Simulation summary

Measurements on RuGa (Pm-3m) find a volume of 13.64 Å³/atom (diffraction). Within DFT (PBEsol), B2 RuGa [Pm-3m] is found to have an atomic volume of 13.4 Å³ per atom. hexagonal Co₃Ir [P6₃/mmc, hexagonal] was studied in r2SCAN meta-GGA, where its density ρ equals 13.00 g/cm³, its signed distance to the hull of all other phases (positive above) equals 16 meV atom⁻¹, its cohesive energy equals 5.31 eV per atom and its total DOS at the Fermi energy equals 0.76 per eV per atom. In experiments on unstrained InN (P63mc), the Debye temperature is 660 K (calorimetric, fit over narrow temperature range, heat capacity Debye fit). indium(III) nitride (InN) (ε_biax = -1.2% in the (0001) plane) was studied in DFT (PBEsol), where its Debye temperature ΘD from the average sound velocity equals 371.9 K. In the lab, unstrained InP (sphalerite, F-43m) shows a band gap of 1.3 eV. Within HSE06 hybrid DFT, zinc-blende InP [F-43m] (-1% uniaxial strain along [111]) is found to have a theoretical smallest valence-to-conduction band gap at the same k-point of 1.296 eV. orthorhombic NaDyTi₂O₆ [Pmc2₁, orthorhombic] was studied in r2SCAN meta-GGA, where its static k value equals 52.4. Within HSE06 hybrid DFT, orthorhombic Rb₂Cu₂SnTe₄ [Fmm2, orthorhombic] is found to have a net magnetization of 0.00 μ_B/atom. orthorhombic TiTaN₃ [Cmcm, orthorhombic] was studied in a learned potential, which relaxed it where DFT didn't, where its volume V from ML-potential-only geometry optimization equals 10.19 Å³ per atom, its MLFF formation energy at the MLFF-optimized geometry equals -1.106 eV per atom and its energy above the hull after geometry optimization with a machine-learning force field alone equals 184 meV atom⁻¹. Within r2SCAN meta-GGA, rock-salt titanium monocarbide is found to have an inverse absorption coefficient α⁻¹ at 30.4 nm from time-dependent density functional theory of 12.4 nm, an inverse absorption coefficient α⁻¹ at 58.4 nm from time-dependent density functional theory of 5.7 nm, a TDDFT reflectance at 30.4 nm of 1.03 % and a TDDFT reflectance at 58.4 nm of 30.2 %. cubic thallium hafnium bromide (Tl₂HfBr₆) [Fm-3m, cubic] was studied in HSE06 hybrid DFT, where its theoretical smallest direct gap equals 4.07 eV. tetragonal Mn₂AsF [P4/mmm, tetragonal] was studied in r2SCAN meta-GGA, where its net magnetization equals 0.00 μ_B/atom. In experiments on SiAs2 (Pbam), the density is 4.3 g/cm³. Within r2SCAN+rVV10, tetragonal silicon diarsenide (SiAs₂) [P-42₁m, tetragonal] is found to have a density ρ of 4.20 g/cm³, a signed distance to the hull of all other phases (positive above) of 36 meV atom⁻¹ and a cohesive energy of 3.71 eV per atom. rhombohedral LiCaAl₂ [R-3m, rhombohedral] was studied in r2SCAN meta-GGA, where its net magnetization equals 0.00 μ_B/atom. Mg2AlNbO6 [R3] was studied in DFT (PBE), where its Hill-averaged shear modulus GH equals 84.09 GPa, its VRH-averaged elastic modulus E equals 214.8 GPa, its second-order elastic constant C11 equals 315.3 GPa and its second-order elastic constant C12 equals 130.0 GPa. In experiments on NaSbF6 (Fm-3m), the volume is 17.13 Å³/atom (diffraction). Within r2SCAN meta-GGA, NaSbF6 [R-3] is found to have an atomic volume of 15.2 Å³ per atom. Within r2SCAN meta-GGA, tetragonal LaTaF₈ [P-42m, tetragonal] is found to have a signed distance to the hull of all other phases (positive above) of 12 meV atom⁻¹. Experimentally, RbBSe3 (P21/c) has a volume of 26.77 Å³/atom (diffraction). monoclinic RbBSe₃ [Cc, monoclinic] was studied in DFT (PBE), where its atomic volume equals 29.0 Å³ per atom.